Calculated properties

[PBEsol+U] inverse trirutile WCr₂O₆ [P4₂/mnm]: electronic dielectric constant = 6.90, phonon contribution to the static permittivity = 11.0, index of refraction = 2.63, birefringence magnitude = 0.127, reflectance in the transparent region below the gap = 0.201, electronic dipole polarizability = 14.7 Å³ per formula unit
[r2SCAN shifted to the HSE06 gap] TaSrNa₅P₄ [Cc]: calculated blueshift of the absorption onset from the bandgap = 0.24 eV, direct absorption onset at α = 10 μm⁻¹ = 2.51 eV, optical absorption coefficient for vertical transitions at a wavelength of 589 nm = 0.00 per μm, maximum theoretical PV efficiency for a 0.5-micrometer-thick absorber (direct absorption only) = 15.9 %
[DFT (r2SCAN)] Ca3AsN [Pnma]: Fröhlich binding energy for holes = 48 meV, large-polaron binding energy for electrons = 46 meV
[DFT (r2SCAN)] Zn₃HgSeTe₃ [Pmm2]: calculated band gap = 0.80 eV
[DFT (r2SCAN)] Mo₃Zr₂Si₄ [Pnma]: Drude plasma frequency = 2.39 eV, square root of the mean-square Fermi velocity = 2.61 ×10⁵ m/s, electrical resistivity times electron MFP = 24.2 ×10⁻¹⁶ Ω m², minimum unscreened plasma frequency = 1.77 eV, ħω_p (max) = 2.89 eV, resistivity scaling figure of merit ρλ for the best axis = 16.2 ×10⁻¹⁶ Ω m²
[DFT (r2SCAN)] NbAuN₂ [R3̄m] (remark: doubtful): conduction-band effective mass = 0.13 m_e
[DFT (r2SCAN)] PaNa₄O₅ [I4/m]: on-site magnetic moment m_Pa = 0.09 μB
[TASK] AgYSe₂ [P3m1]: conduction-band effective mass = 0.92 m_e
[WC] Na3AgI3Br [Pm-3m]: conduction-band effective mass = 0.21 m_e
[DFT-PBEsol] RhTa [P4/mmm]: elastic Debye temperature θ_D = 337.2 K
[r2SCAN+rVV10] LaO₄N [Pcca]: root mean square displacement (RMSD) of O along the crystallographic a axis at 298 K = 0.136 angstrom, rms displacement of O along the b axis at 298 K = 0.127 angstrom, square root of the c-axis mean-square displacement (MSD) of O at 298 K = 0.141 angstrom
[r2SCAN with HSE06 band edges] o-HfO₂ [Pca2₁], interstitial C atom: charge-state transition level (4+/2+) referenced to the VBM = 2.44 eV, charge-state transition level (4+/2+) under the CBM = 3.65 eV, charge-state transition level (2+/+) referenced to the VBM = 3.06 eV, charge-state transition level (2+/+) under the CBM = 3.02 eV, charge-state transition level (+/0) referenced to the VBM = 3.22 eV, charge-state transition level (+/0) under the CBM = 2.87 eV
[DFT (LDA)] GeSb2Se4 [R-3m], -0.75% uniaxial strain along [0001] (remark: doubtful: the gap is so narrow that the bands may be crossed or inverted): calculated band gap = 0.03 eV
[DFT (r2SCAN)] Al₃Pt₃Pd₂ [Immm]: average QTAIM charge of Pd = -0.65 e, average QTAIM charge of Pt = -1.69 e, average QTAIM charge of Al = 2.12 e
[r2SCAN+rVV10 with HSE06 band edges] Ga₂O₃(100) [C2/m]/CsPbBr₃(100) [Pm3̄m] interface: hole barrier from Ga₂O₃ into CsPbBr₃ = -2.91 eV
[r2SCAN+U shifted to the HSE06 gap] VTiTlF₆ [C2/c]: refractive index extrapolated to infinite wavelength = 1.57, electronic dielectric constant = 2.45, index of refraction n for 589 nm light = 1.59, long-wavelength refractive-index anisotropy = 0.020, birefringence (λ = 589 nm) = 0.037, Abbe value = 19
[DFT (r2SCAN)] Sc₂Ba₂Te₅ [Pnma]: E_f = -1.68 eV atom⁻¹
[LDA (VWN)] O3-RhNaO₂: calculated minimum direct band gap = 1.254 eV [expt.: band gap 1.8 eV (298 K, UV-vis diffuse reflectance)]
[r2SCAN+rVV10] AuCs₃I₂ [Immm]: conduction-band effective mass = 0.80 m_e
[DFT (r2SCAN)] Rh₃SrAs₂ [C2/m]: E_f = -0.78 eV atom⁻¹
[PBEsol+D3(BJ)] Sn₃SSe₃Te₂ [P3m1], P3m1 ordering, 0% unlike pairs (remark: doubtful: it includes the strain energy of another functional's geometry): total energy minus that of the P3m1 configuration in which 25% of pairs are unlike = -1.183 meV per atom
[r2SCAN with HSE06 band edges] Sr2ScGaS5 [Cmc21], Ga vacancy, in the growth that favours it most: formation energy (charge -3, Fermi level at VBM) = 6.52 eV
[r2SCAN+rVV10 shifted to the HSE06 gap] NdCsS₂ [R3̄m]: ordinary refractive index at 589 nm = 2.31, n_c(589 nm) = 2.22
[DFT (r2SCAN)] InScSSe [R3m]: elastic Debye temperature θ_D = 237.7 K